According to r2SCAN meta-GGA, FePd$_{2}$Au$_{3}$ (space group P-1, No. 2) has an enthalpy of formation of -0.08 eV per atom.
According to SCAN+rVV10, Sn$_{2}$PtS$_{6}$ (space group P-3m1, No. 164) has an enthalpy of formation of -0.53 eV per atom.
At the MACE-MPA-0 (machine-learned potential) level, TaWMo2C4 (space group P3m1) shows an enthalpy of formation of -0.13 eV per atom.
According to r2SCAN meta-GGA, SrCa (space group P4/mmm, No. 123) has an enthalpy of formation of 0.02 eV per atom.
According to SevenNet-l3i5 (machine-learned potential), Pd$_{5}$Li (space group Cmmm, No. 65) has an enthalpy of formation of -0.18 eV per atom.
At the r2SCAN meta-GGA level, Ca3Ag4Zn2 (space group C2/m) shows an enthalpy of formation of -0.28 eV per atom.
According to r2SCAN meta-GGA, BaSc$_{2}$F$_{8}$ (space group C2, No. 5) has an enthalpy of formation of -4.24 eV per atom.
According to r2SCAN meta-GGA, Li$_{2}$CaO (space group P4/nmm, No. 129) has an enthalpy of formation of -1.59 eV per atom.
According to TPSS, YV$_{2}$Al$_{4}$ (space group I4/mmm, No. 139) has an enthalpy of formation of -0.36 eV per atom.
At the HSE06 hybrid DFT level, MgPt5P (space group P4/mmm) shows an enthalpy of formation of -0.75 eV per atom.
At the SevenNet-0 (machine-learned potential) level, CoNiP (space group P4/nmm, No. 129) shows an enthalpy of formation of -0.54 eV per atom.
According to r2SCAN meta-GGA, WC (tungsten carbide) (space group P6$_{3}$/mmc, No. 194) (no spin) has an enthalpy of formation of 0.06 eV per atom. In experiments on WC (simple hexagonal metal sublattice, P-6m2), the formation enthalpy is -41 kJ/mol (298 K).
At the r2SCAN+rVV10 level, 3R-MoTe2 (space group R3m) shows an enthalpy of formation of -0.30 eV per atom. Experimentally, MoTe2 (P21/m) has a formation enthalpy of -84 kJ/mol (powder, 298.15 K, quoted from O'Hare and Hope).
At the r2SCAN meta-GGA level, HgZn$_{2}$Se$_{3}$ (space group Cc, No. 9) shows an enthalpy of formation of -0.64 eV per atom.
According to r2SCAN+rVV10, Mg$_{2}$Sc$_{6}$O (space group Fm-3m, No. 225) has an enthalpy of formation of -0.73 eV per atom.
At the RPA level, Cu3Au-type PdAu$_{3}$ (on the r2SCAN structure) shows an enthalpy of formation of -0.07 eV per atom. In experiments on PdAu3 (alloy, Fm-3m), the formation enthalpy is -32 kJ/mol (298 K, direct reaction calorimetry).
At the r2SCAN meta-GGA level, Sn$_{3}$SiO$_{5}$ (space group Cc, No. 9) shows an enthalpy of formation of -1.85 eV per atom.
At the GGA-PBEsol level, Au$_{2}$CdSiS$_{4}$ (space group Pmn2$_{1}$, No. 31) shows an enthalpy of formation of -0.35 eV per atom.
At the r2SCAN meta-GGA level, Y$_{2}$ScRh$_{3}$ (space group Cmmm, No. 65) shows an enthalpy of formation of -0.91 eV per atom.
At the r2SCAN+SOC level, PdAuCuSn$_{2}$ (space group P3m1, No. 156) (remark: doubtful: it includes the strain energy of another functional's geometry) shows an enthalpy of formation of -0.16 eV per atom.
At the r2SCAN+U level, CsCeMnCl$_{7}$ (space group P4$_{2}$/mmc, No. 131) shows an enthalpy of formation of -2.03 eV per atom.
At the r2SCAN meta-GGA level, Mg$_{2}$CuGaSe$_{4}$ (space group Ama2, No. 40) shows an enthalpy of formation of -0.97 eV per atom.
According to GGA-PBEsol, TiPdNiAl (space group F-43m, No. 216) has an enthalpy of formation of -0.67 eV per atom.
At the r2SCAN+U level, 6H-B Ba$_{3}$NiSb$_{2}$O$_{9}$ shows an enthalpy of formation of -2.34 eV per atom.
At the r2SCAN+rVV10 level, Ti$_{2}$AlO (space group P6$_{3}$/mmc, No. 194) shows an enthalpy of formation of -1.64 eV per atom.
According to MACE-MPA-0 (machine-learned potential), BaH$_{2}$CdO$_{2}$Cl$_{2}$ (space group P3m1, No. 156) has an enthalpy of formation of -1.67 eV per atom.
At the r2SCAN meta-GGA level, TiP$_{2}$O$_{6}$F$_{2}$ (space group P-3m1, No. 164) (remark: doubtful: it includes the strain energy of another functional's geometry) shows an enthalpy of formation of -2.84 eV per atom.
According to r2SCAN meta-GGA, V2Ni3Pd2 (space group C2/m) has an enthalpy of formation of -0.19 eV per atom.
At the r2SCAN meta-GGA level, CrNi$_{4}$Cu (space group P4/mmm, No. 123) shows an enthalpy of formation of 0.04 eV per atom.
According to MACE-MPA-0 (machine-learned potential), Ga$_{3}$Al$_{2}$P$_{4}$Bi (space group R3m, No. 160) has an enthalpy of formation of -0.37 eV per atom.
According to r2SCAN+SOC, Rh$_{2}$AgIn (space group P4/mmm, No. 123) has an enthalpy of formation of -0.08 eV per atom.
At the r2SCAN meta-GGA level, Cu$_{5}$Au$_{6}$ (space group I4/mmm, No. 139) shows an enthalpy of formation of -0.05 eV per atom.